Simulation summary

PBEsol predicts that LaLiSi (P6_3/mmc) (remark: without LO-TO splitting) has a top zone-centre optical mode of 428 cm⁻¹.

r2SCAN+U predicts that Na6Li4Cr5F24 (I4_1/a) has a formation energy of -3.1 eV atom⁻¹.

r2SCAN gives Cs2Ni3S4 (Fmmm) (remark: without LO-TO splitting) a top zone-centre optical mode of 375 cm⁻¹.

PBEsol+U predicts that vanadium monoxide (P6_3/mmc) has a position of the strongest infrared absorption line of 496 cm⁻¹, an integrated intensity of the strongest infrared band of 521 km/mol per formula unit, a total integrated infrared absorption intensity per unit volume of 47.43 km/mol per Å³, a strongest IR peak intensity normalized to the sum of all IR intensities of 56 % and a frequency of the highest optical mode at q = 0 neglecting LO–TO splitting of 511 cm⁻¹.

Experiment gives C (cubic, Fd-3m) at ambient pressure a bulk modulus of 442 GPa (298 K). PBE predicts that cubic diamond (carbon) (under an applied pressure of 9 GPa) has a bulk modulus K of 466 GPa.

r2SCAN predicts that Y2UO6 (P-3m1) has a crystallographic density Dx of 7.39 g cm⁻³, a decomposition energy (negative if stable) of 22 meV/atom and an atomization energy per atom of 7.14 eV atom⁻¹.

r2SCAN+rVV10 predicts that NaAu2P (I4_1/amd) has a crystallographic density Dx of 8.84 g cm⁻³ and an atomization energy per atom of 3.41 eV atom⁻¹.

r2SCAN+rVV10 predicts that KCrSe3 (Cmcm) has a volume of 24 Å³ per atom.

As measured, MgScAlO4 (alloy, R-3m) has a highest zone-centre phonon of 840 cm⁻¹ (polarised Raman scattering). r2SCAN predicts that MgScAlO4 (R3m) (remark: without LO-TO splitting) has a top zone-centre optical mode of 735 cm⁻¹.

r2SCAN predicts that Nd3CuAl5 (P-3m1) has a crystallographic density Dx of 5.60 g cm⁻³, a decomposition energy (negative if stable) of 12 meV/atom and a density of states at the Fermi level of 0.49 per eV per atom.

As measured, LaCl3 (P63/m) has a = 7.48, c = 4.38 Å (Y(OH)3 type) and a density of 3.8 g/cm³. PBEsol gives hexagonal lanthanum chloride a lattice parameter a of 7.427 Å, a lattice constant c of 4.312 Å, a crystallographic density Dx of 3.954 g cm⁻³ and an average nearest-neighbour interatomic distance of 2.916 Å.

HSE06 predicts that BaCa3Se4 (P-6m2) has a calculated band gap Eg of 2.9 eV.

DD-r2SCANH predicts that potassium trichloride (Pbca) has an offset of the lowest direct gap above the band gap computed with DD-r²SCANH of 0.07 eV.

r2SCAN predicts that GdV6Sn4 (R-3m) has a crystallographic density Dx of 7.78 g cm⁻³, an atomization energy per atom of 4.35 eV atom⁻¹ and a density of states at the Fermi level of 0.49 per eV per atom.

r2SCAN predicts that GaBAs2 (R3m) (-2.25% (0001) biaxial strain) has a strain energy per atom of 12.84 meV/atom and a mean in-plane stress σ∥ (positive = tensile) of -5.242 GPa.

SevenNet-0 (machine-learned potential) predicts that WHfC2 (P-6m2) has a volume of 12 Å³ per atom.

r2SCAN, from the optical spectrum gives ScTiN2 (Fd-3m) a free-carrier plasma energy of 5.04 eV.

r2SCAN+rVV10 predicts that RbSnICl2 (Pnma) has a crystallographic density Dx of 3.91 g cm⁻³ and an atomization energy per atom of 3.12 eV atom⁻¹.

r2SCAN+rVV10 predicts that AgBiCdO4 (P2/m) (without spin polarization) has a crystallographic density Dx of 7.48 g cm⁻³, an atomization energy per atom of 3.47 eV atom⁻¹ and a density of states at the Fermi level of 0.091 per eV per atom.

r2SCAN predicts that TaReSi (P-62m) has a volume of 15 Å³ per atom.

PBEsol gives TaW (P4/nmm) (2 + 2 superlattice) a resistivity ρ at 300 K of 5 μΩ-cm.

PBE+D3(BJ) gives BiVC2 (R3m) (remark: doubtful: the cell is unstable against strain in DFT) a C11 of 206.1 GPa, a C12 of 92.83 GPa, a C13 of 24.57 GPa, a C33 of 57.06 GPa and a C44 of -18.38 GPa.

SCAN predicts that HZO (R-3m) (under an applied pressure of 3 GPa) has a calculated band gap Eg of 4.0 eV.

In experiments on unstrained Li3Sb (Fm-3m), the volume is 17.64 Å³/atom (diffraction). r2SCAN predicts that beta-lithium antimonide (-2.25% [111] uniaxial strain) has a volume of 17 Å³ per atom.

r2SCAN predicts that KReO4 (I41/a) has a frequency of the highest optical mode at q = 0 neglecting LO–TO splitting of 998 cm⁻¹, a position of the strongest Raman peak between 700 and 1400 cm⁻¹ of 996 cm⁻¹, a differential Raman cross-section per unit volume of the most intense peak between 700 and 1400 cm⁻¹ of 157.9 10⁻⁹ per cm and steradian, a total Raman scattering efficiency in the 700–1400 cm⁻¹ range (excluding LO modes) of 213.2 10⁻⁹ per cm and steradian and an area of the most intense Raman band in the 700–1400 cm⁻¹ range as a percentage of the full-spectrum area of 33 %.

r2SCAN predicts that Co4NiRu (P-6) has a maximum magnetic moment on an individual atom of 1.99 μ_B, a Js of 1.53 T, an absolute value of the spin polarization at EF of 42 % and an E(lowest non-FM order) − E(FM) of 78 meV per magnetic atom.

When Hg3Te2Cl2 (I213) is measured, the density is 7.12 g/cm³ (powder). r2SCAN+rVV10 gives Hg3Te2Cl2 (I2_13) a crystallographic density Dx of 7.63 g cm⁻³, a decomposition energy (negative if stable) of -59 meV/atom and an atomization energy per atom of 1.96 eV atom⁻¹.

PBEsol predicts that HfTiCN (P4/mmm) has a frequency of the lowest Γ-point optical mode (negative values denote imaginary frequencies) of 226.8 cm⁻¹, a phonon-limited basal-plane resistivity at 300 K of 14.72 μΩ-cm, a c-axis electron-phonon resistivity at 300 K of 14.89 μΩ-cm, an EPC constant λ of 0.486 and an electron MFP at 300 K of 7.371 nm.

r2SCAN gives Al3BP4 (P6_3mc) a formation energy of -0.5 eV atom⁻¹.

r2SCAN gives Os2PtBe (F-43m) a net magnetization of 0.0 μB per atom.

r2SCAN+rVV10 gives PbFCl-type calcium fluorobromide (P4/nmm) a net magnetization of 0.0 μB per atom.

r2SCAN with spin-orbit coupling, by independent particles and with the shift to HSE06's gap predicts that ScTeCl (Pmmn) (gap: HSE06, wavelength: 589, thickness: 500) (remark: rough) has an optical absorption coefficient at 589 nm including spin-orbit coupling of 7.52 per μm.